Calculated properties

With r2SCAN, we obtain for LaTi2O5F in Pnma an atomic volume of 12.4 Å3/atom.

With r2SCAN+rVV10, we obtain for Na3La5Sb6 in R3 a ρ_calc of 5.46 g/cc, an energy relative to competing phases of 139 meV/atom and a cohesive energy of 4.06 eV/atom.

With PBEsol, we obtain for WV2 in Fd-3m a bulk resistivity at room temperature of 16.1 μΩ-cm.

With the study of a defect (r2SCAN+rVV10, against HSE06's band edges, with one trapped carrier's self-interaction removed), we obtain for interstitial H in RbGeI3 in Pna21 a formation energy of the defect with the Fermi level at mid-gap, under growth conditions that favour it of 1.38 eV.

With r2SCAN, we obtain for Li3B2Cl9 in P-1 an enthalpy of formation of -1.50 eV/atom.

With PBEsol, we obtain for Zr2InN in P63/mmc a phonon-limited basal-plane resistivity at room temperature of 28.49 μΩ-cm, a phonon contribution to the c-axis resistivity at room temperature of 28.77 μΩ-cm, an electron-phonon coupling strength λ of 0.331 and an electron MFP at room temperature of 7.790 nm.

With r2SCAN+rVV10, we obtain for LiSnP in P6_3mc a min ω_opt(Γ) of 33 cm^-1 and a wavenumber of the highest vibrational mode at the Brillouin zone center with TO–LO splitting of 326 cm^-1.

With r2SCAN, we obtain for NaScPb in Pnma a ρ_calc of 5.39 g/cc, an energy relative to competing phases of 95 meV/atom and a cohesive energy of 2.98 eV/atom.

With r2SCAN, we obtain for Y2ScMg2Ga in P4/mmm an enthalpy of formation of -0.28 eV/atom.

Calculations on InBPSb in R3m (biaxial ε∥ = +3%, (0001) plane) with HSE06@PBE yield a theoretical band gap of 0.95 eV.

With r2SCAN, we obtain for Cs2AlBS4 in P-1 a theoretical band gap of 4.16 eV.

Calculations on Sr3CaHfO6 in R-3c (compare: mixture) with PBE against the same mixture yield a formation energy from competing phases (GGA-PBE) of 40 meV/atom.

With PET-OMAD-S (machine-learned potential), we obtain for AlB5N6 in P31m an atomic volume of 6.5 Å3/atom.

Calculations on MgFeO(AsO4) in C2/c with PBE+U yield a magnetic moment of 0.00 μ_B/atom.

Calculations on Mn8Ni6Si3 in Pm-3m with r2SCAN yield an atomic volume of 13.4 Å3/atom.

With r2SCAN with independent particles and HSE06's gap, we obtain for tritin tetraoxide (Sn3O4) in P2_1/c an ε∞ (IPA) of 5.10, an Abbe number of 9.4, a polarization-dependent absorption edge shift of 0.40 eV, a photovoltaic efficiency limit for an absorber thickness of 500 nm of 4.4 % and an α at λ = 589 nm of 0.00 per μm.

With PBEsol on HSE06 bands + spin-orbit coupling, we obtain for cubic dimagnesium silicide (remark: doubtful) a 300 K hole mobility μp, avg. over crystal directions of 154.3 cm2/V·s, a longitudinal hole mobility μh (along the stress, T = 300 K) of 154.3 cm2/V·s and an average hole mobility perpendicular to the stress at room temperature of 154.3 cm2/V·s. As measured, it has a hole mobility of 70 cm²/(V s) (antifluorite, 298 K).

Calculations on KCuFeSe2 in P2_1/c with r2SCAN yield a maximum local magnetic moment of 3.22 Bohr magnetons, a volume magnetization μ0M of 0.00 T and an energy change from FM to the most stable non-FM ordering of -31 meV per magnetic atom.

With PBE, we obtain for Zn2SeTe in P-4m2 (-3.6% (001) biaxial strain, out-of-plane dimension fixed) a theoretical band gap of 1.04 eV. In experiments on unstrained ZnSe0.5Te0.5 (alloy, F-43m), the band gap is 2.12 eV.

With r2SCAN+rVV10, we obtain for Ca2HgO2Cl2 in C2/m an atomic volume of 20.3 Å3/atom.

Calculations on Ho3Hg in Pmc2_1 with r2SCAN (remark: 4f moments left out) yield a maximum local magnetic moment of 0.04 Bohr magnetons, a volume magnetization μ0M of 0.02 T and an absolute DOS spin polarization at EF of 3 %.

Calculations on Na5BrCl4 in I4/mmm with r2SCAN yield a ρ_calc of 2.44 g/cc, an energy relative to competing phases of 7 meV/atom and a cohesive energy of 3.22 eV/atom.

Calculations on KNi2Te3 in R-3m with PBE yield an atomic volume of 28.7 Å3/atom.

With PBEsol, we obtain for otavite (CdCO3) in R-3c a wavenumber of the lowest-lying optical phonon at the Brillouin zone centre (negative if imaginary) of 86.87 cm^-1, a κl,avg (300 K) of 3.968 W/(m K), a lattice thermal conductivity κL along c at room temperature of 3.774 W/(m K) and a lattice thermal conductivity (κxx + κyy + κzz)/3 at room temperature with one isotope per element of 4.006 W/(m K).

With HSE06, we obtain for AgSbCl6 in R-3 a theoretical band gap of 2.15 eV.

Calculations on Hg3STe2 in P3m1 (+1.5% uniaxial strain along [0001]) with PBE yield a theoretical band gap of 0.00 eV.

With r2SCAN, we obtain for Mn7CuSi13 in Cc (gap: own, wavelength: 2000, thickness: 500) a theoretical offset of the absorption edge above Eg of 0.21 eV, a theoretical Kane parameter Ep for the transition across the lowest direct bandgap of 0.00 eV, a RI at 2000 nm of 5.42 and a birefringence (λ = 2000 nm) of 0.385.

Calculations on RuNiGeSi in P4mm with PBEsol yield a wavenumber of the lowest-lying optical phonon at the Brillouin zone centre (negative if imaginary) of 114.3 cm^-1.

Calculations on Ba2Cd in I4/mmm with r2SCAN+rVV10 yield a magnetic moment of 0.00 μ_B/atom.

Calculations on an Al dopant on a Zn site in CdZnO2 in Pmn2_1 (1/8 substitution) with PBEsol yield a theoretical energy separation between the highest filled and lowest empty states of 0.000 eV.

With r2SCAN+rVV10, we obtain for Na4HgAs2 in R-3m a theoretical band gap of 0.94 eV.

With LDA, we obtain for CsGaS2-mC16 in C2/c an atomic volume of 28.5 Å3/atom. In experiments on it, the volume is 30.83 Å³/atom (diffraction).